Values from experiment

Ti4GaC3 (P63/mmc, 16 atoms per cell, single crystal, single-crystal X-ray diffraction) was studied experimentally, and its unit cell volume equals 191.2 Å³.
PH10C3NO4 (P21/c, Z = 4, 293 K, diffraction) was studied experimentally, and its unit cell volume equals 627.2 Å³.
As measured, KGe (P-43n, 64 atoms per cell, 296 K, diffraction) is found to have a unit cell volume of 2089 Å³.
Cs3CoCl5 (K3_1, I4/mcm, Z = 4) was studied experimentally, and its unit cell volume equals 1227 Å³.
TaC (fcc, Fm-3m, Z = 4) was studied experimentally, and its unit cell volume equals 88.72 Å³.
Te (hexagonal, P3121, 3 atoms per cell) was studied experimentally, and its unit cell volume equals 101.9 Å³.
EuZn2Ge2 (I4/mmm, 10 atoms per cell, single crystal, single-crystal X-ray diffraction) was studied experimentally, and its unit cell volume equals 200.2 Å³.
As measured, NaPH2O4 (P-1, Z = 4, diffraction) is found to have a unit cell volume of 371.3 Å³.